Sr
Atomic electron affinity: 0.052 eV

Dy
Atomic electron affinity: 0.015 eV

Pb
Atomic electron affinity: 0.36 eV

Ni
Atomic electron affinity: 1.16 eV